Values from experiment

- K2ReCl6 (Fm-3m, 36 atoms per cell, 120 K, neutron powder diffraction): volume of the conventional unit cell (experimental) 930.5 Å³, or 25.85 Å³ per atom
- MgB2 (AlB2 type, P6/mmm, 3 atoms per cell): volume of the conventional unit cell (experimental) 29.19 Å³, or 9.73 Å³ per atom